{"formula": "KFeGe2O6", "sg": "C2/c", "xc": "r2SCAN+U", "net magnetic moment [μB per atom]": 0.00}
{"formula": "SrSiAs₂O₈", "sg": "C2/m, monoclinic", "case": "(001)-oriented surface, outermost layer a half-occupied layer of Sr, subsurface O, from the bulk band edges", "xc": "r²SCAN", "surface ionization energy [eV]": 4.84}
{"formula": "ZrCu3", "sg": "Pmmn", "case": "start: r²SCAN", "xc": "G₀W₀@r2SCAN", "lifetime of electrons at 2 eV by G0W0 [fs]": 6.9, "inelastic mean free path of electrons at 2 eV by G0W0 [nm]": 2.0, "lifetime of holes at 2 eV by G0W0 [fs]": 10.2, "inelastic mean free path of holes at 2 eV by G0W0 [nm]": 2.1, "inelastic mean free path of electrons at 5 eV by G0W0 [nm]": 0.72}
{"formula": "antiperovskite BiSr₃N", "xc": "HSE06", "calculated least direct gap [eV]": 0.94, "calculated band gap with spin-orbit coupling [eV]": 0.60, "experimental value": "band gap = 0.89 eV (powder, diffuse reflectance), optical gap = 0.89 eV (at an unstated temperature, by diffuse reflectance, on a powder)"}
{"formula": "CuIrB", "sg": "Fdd2, orthorhombic", "xc": "r²SCAN", "unscreened plasma energy of free electrons [eV]": 2.52, "least unscreened plasma energy over polarisations [eV]": 2.24, "lowest plasmon [eV]": 22.86, "sunlight absorbed by an opaque piece [%]": 47, "daylight through a 10 nm film [%]": 25, "width of hyperbolic range [eV]": 0.00}
{"formula": "ZrTiO4", "sg": "P2/c", "xc": "HSE06", "calculated least direct gap [eV]": 5.08, "calculated band gap with spin-orbit coupling [eV]": 4.74, "experimental value": "ZrTiO4 (alloy, Pbcn): band gap = 3.65 eV (diffuse reflectance at room temperature)"}
{"formula": "BiCoIrO6", "sg": "P42nm", "case": "at 600 K", "xc": "r2SCAN+U", "median free path (heat carriers) [nm]": 27, "median speed (heat carriers) [km/s]": 2.8, "median lifetime (heat carriers) [ps]": 8.7}
{"formula": "Sc3As2Se", "sg": "Immm", "xc": "r²SCAN", "nearest neighbours (Sc–As) [Å]": 2.69, "nearest neighbours (Sc–Se) [Å]": 2.73}
{"formula": "Cr₂FeCuO₇", "sg": "P1, triclinic", "xc": "r2SCAN+U", "effective density of valence states at 300 K [per cm³]": 5.7e+19, "distance to the next valence band of its spin [eV]": 0.35, "distance to the valence top of the other spin [eV]": 0.85}
{"formula": "Zn₃MgO₄", "sg": "C2/m, monoclinic", "xc": "HSE06", "calculated smallest direct gap [eV]": 3.137, "experimental value": "Mg0.25Zn0.75O (alloy, wurtzite, P63mc): band gap = 3.8 eV (film, 300 K, optical absorption)"}
{"formula": "CoCaBaN₂", "sg": "C2/m, monoclinic", "case": "(001)-oriented surface", "xc": "r²SCAN", "work function [eV]": 1.70}
{"formula": "SnCuAg₂S₄", "sg": "Fmm2, orthorhombic", "xc": "r²SCAN", "bulk modulus [GPa]": 66}
{"formula": "SrCaF4", "sg": "R-3m", "case": "interstitial Ca", "xc": "r2SCAN with HSE06 band edges", "remark": "further charges may be stable", "zero phonon line (hole capture at charge +1) [eV]": 8.06, "relaxation energy (hole capture at charge +1) [eV]": 0.93, "mean phonon energy (hole capture at charge +1) [meV]": 48, "lower bound on the Huang Rhys factor (hole capture at charge +1)": 19.5, "classical barrier to nonradiative capture (hole capture at charge +1) [eV]": 13.56, "emission peak if radiative (hole capture at charge +1) [eV]": 7.12}
{"formula": "Au₄Cu₁₅Ge", "sg": "P4/mmm, tetragonal", "xc": "r²SCAN", "plasma frequency [eV]": 6.98, "rms Fermi velocity [×10⁵ m/s]": 8.91, "resistivity times mean free path [×10⁻¹⁶ Ω m²]": 9.60, "lowest plasma frequency [eV]": 6.55, "highest plasma frequency [eV]": 7.18, "resistivity times mean free path along best axis [×10⁻¹⁶ Ω m²]": 9.02}
{"formula": "SnAg₂Mg", "sg": "P4/mmm, tetragonal", "xc": "r²SCAN", "reflectance (450 nm) [%]": 74, "reflectance (550 nm) [%]": 68, "reflectance (633 nm) [%]": 64, "reflectance (650 nm) [%]": 63}
{"formula": "GeSbSe", "sg": "Pnna, orthorhombic", "xc": "r2SCAN+rVV10", "net magnetic moment [μB per atom]": 0.00}
{"formula": "ZnHg₃Cs₂F₁₂", "sg": "R3̄m, rhombohedral", "xc": "HSE06", "sizes of the largest moments within atomic spheres (Hg) [μB]": 0.20, "sizes of the largest moments within atomic spheres (F) [μB]": 0.12}
{"formula": "MgGeN₂ (magnesium germanium nitride)", "sg": "I4̄2d, tetragonal", "case": "nitrogen-on-germanium antisite defect, in equilibrium with the phases into which the crystal would decompose", "xc": "r2SCAN with HSE06 band edges", "formation energy with Fermi level in mid gap [eV]": 8.24}
{"formula": "KLaSiSe4", "sg": "P21", "xc": "r2SCAN+SOC", "valence spin splitting [meV]": 9, "valence spin splitting coefficient α [eV Å]": 0.12, "conduction spin splitting [meV]": 3}
{"formula": "TiNb2", "sg": "I4/mmm", "xc": "r²SCAN", "field gradient Vzz (Ti) [×10²¹ V/m²]": -0.60, "field gradient's asymmetry (Ti)": 0.00, "quadrupole coupling size (Ti) [MHz]": 3.58, "highest NQR line (Ti) [MHz]": 0.766, "field gradient Vzz (Nb) [×10²¹ V/m²]": 0.35, "field gradient's asymmetry (Nb)": 0.00}
{"formula": "MnCo", "sg": "P3m1, trigonal", "case": "+2.4% biaxial strain in the (10-10) plane", "xc": "PBEsol", "net magnetic moment [μB per atom]": 0.70}
{"formula": "Nd₂BaO₄", "sg": "Pnma, orthorhombic", "xc": "r²SCAN", "remark": "4f levels left out", "gap slope with pressure [meV/GPa]": -3.2, "calculated gap slope with log volume [eV]": 0.31, "calculated least direct gap slope with log volume [eV]": 0.31, "hydrostatic bulk modulus [GPa]": 97.2}
{"formula": "RuRhNi2", "sg": "I-4m2", "case": "(100) surface, 3.6 Å film", "xc": "r2SCAN+rVV10", "work function [eV]": 5.11}
{"formula": "HfTiO₄ (hafnium titanate)", "sg": "P2/c, monoclinic", "case": "n-type conduction", "xc": "r2SCAN+SOC", "Seebeck coefficient at 300 K (doping 1e+18 per cm³) [μV/K]": -710, "Seebeck coefficient at 300 K (doping 1e+19 per cm³) [μV/K]": -512, "Seebeck coefficient at 300 K (doping 1e+20 per cm³) [μV/K]": -316, "Seebeck coefficient at 300 K (doping 1e+21 per cm³) [μV/K]": -143}
{"formula": "WNbTa₂S₆", "sg": "R3, rhombohedral", "xc": "PBEsol", "density [g/cm³]": 8.051, "mean distance to the nearest neighbour [Å]": 2.420, "lattice constant a [Å]": 5.679, "lattice constant c [Å]": 18.41, "mean distance from the S site to its 4 nearest neighbours [Å]": 2.448}
{"formula": "Au₂AgPt", "sg": "Cmmm, orthorhombic", "xc": "r²SCAN", "states at Fermi level with spin-orbit coupling [per eV per atom]": 0.34}
{"formula": "Cs2NbI4Br2", "sg": "I4/mmm", "xc": "r2SCAN+rVV10", "mean electron effective mass [electron masses]": 1.70}
{"formula": "Al₄Pt₃IrY₂", "sg": "P4̄m2, tetragonal", "case": "neutral yttrium vacancy defect, 40-atom cell", "xc": "PBEsol", "density of states within about 0.4 eV of the Fermi level [states/eV per atom]": 0.536}
{"formula": "Sn₂Pb₂SeTe₃", "sg": "R3m, rhombohedral", "case": "+0.5% biaxial strain in the (0001) plane", "xc": "r²SCAN", "volume [Å³ per atom]": 32.4}
{"formula": "PdRb₂OSe", "sg": "Imm2, orthorhombic", "xc": "HSE06", "calculated band gap [eV]": 2.23}
{"formula": "CuPdLaGe₂", "sg": "I4̄m2, tetragonal", "xc": "r²SCAN", "elastic constant (C11) [GPa]": 181, "elastic constant (C12) [GPa]": 57.0, "elastic constant (C13) [GPa]": 83.7, "elastic constant (C33) [GPa]": 163, "elastic constant (C44) [GPa]": 54.3, "elastic constant (C66) [GPa]": 42.1}
{"formula": "MgCa₃Ba₄", "sg": "P4/mmm, tetragonal", "xc": "r²SCAN", "cohesive energy [eV/atom]": 2.00, "density [g/cm³]": 2.80}